When ordered Cd0.25Zn0.25Hg0.5S0.25Te0.75 (Amm2) (-0.8% biaxial strain in the (001) plane) is calculated with PBEsol, the computed electronic band gap is 0.00 eV.
We ran r2SCAN+rVV10 on Ba3InO (Pm-3m) and found that its density of states at the Fermi energy is 0.69 per eV per atom.
When InNbO4 (Pnc2) is calculated with r2SCAN, the K is 163 GPa. As measured, InNbO4 (wolframite, P2/c) has a bulk modulus of 179 GPa.
When Cl6KPuSr (P-31c) is calculated with r2SCAN+rVV10, the saturation magnetisation μ_0M_s is 0.20 T.
We ran r2SCAN+rVV10 on amorphous Hf77Al15Zr8 oxynitride with 42% N (remark: a learned potential made the glass) and found that its harmonic specific heat at 100 K is 0.116 J g⁻¹ K⁻¹, its harmonic specific heat at 150 K is 0.171 J g⁻¹ K⁻¹, its harmonic specific heat at 200 K is 0.216 J g⁻¹ K⁻¹, its harmonic specific heat at 250 K is 0.251 J g⁻¹ K⁻¹, its harmonic specific heat at 300 K is 0.277 J g⁻¹ K⁻¹ and its harmonic specific heat at 400 K is 0.311 J g⁻¹ K⁻¹.
When BaS4Sb2 (P2_1/c) is calculated with r2SCAN+rVV10, the cV(298 K) is 0.321 J g⁻¹ K⁻¹.
When Ca3Mo2O7 (Cmc2_1) (element: O) is calculated with harmonic phonons (r2SCAN, with PBEsol+U's Born charges), the min ω_opt(Γ) (r2SCAN, < 0 if imaginary) is 94 cm-1, the ω_max(Γ) (r2SCAN, no LO-TO splitting) is 690 cm-1, the lowest r2SCAN phonon frequency at zone-boundary points q = G/2 (negative if imaginary) is 57 cm-1, the frequency of the leading phonon instability in r²SCAN (negative, 0 if no mode is unstable) is 0 cm-1, the max. phonon freq. (r2SCAN) is 734 cm-1 and the centre of gravity of the r²SCAN vibrational density of states is 324 cm-1.
When scheelite-type PbWO4 (I41/a) is calculated with r2SCANh (remark: without LO-TO splitting), the highest optical phonon frequency at Γ is 936 cm-1. Measurements on it find a highest zone-centre phonon of 906 cm⁻¹ (scheelite, 300 K, Raman scattering).
When BiCuHfS4 (Imma) is calculated with PET-OMAD-S (machine-learned potential) (remark: without LO-TO splitting), the highest optical phonon frequency at Γ is 339 cm-1.
When Ca3Mg (P6_3/mmc) is calculated with r2SCAN, the Mg atomic magnetic moment μ(Mg) is 0.05 μB.
When CB electrons in AuCu2S4Sb (I-42m) is calculated with r2SCAN + spin-orbit coupling (remark: The undoped crystal's own electrons and holes change the coefficient by 10 μV/K or more up to 10²⁰ per cm³ at 300 K, up to 10²⁰ at 600 K and up to 10²¹ at 900 K, and the second set's often at heavier doping and lower temperature too. Those values, of which some even have their sign reversed, hang on the overlap, and on giving electrons and holes the same relaxation time. r2SCAN can close a real gap. HSE06 gives these bands a gap of 0.34 eV), the Seebeck coefficient at 900 K and a carrier concentration of 1e+18 cm⁻³ is 24 μV/K, the Seebeck coefficient at 900 K and a carrier concentration of 1e+19 cm⁻³ is 21 μV/K, the Seebeck coefficient at 900 K and a carrier concentration of 1e+20 cm⁻³ is -10 μV/K and the Seebeck coefficient at 900 K and a carrier concentration of 1e+21 cm⁻³ is -81 μV/K.
We ran r2SCAN on Mg14CdZnO16 (P4/mmm) and found that its κL along the highest-κ direction at 300 K (r2SCAN, BTE) is 15.94 W/m·K.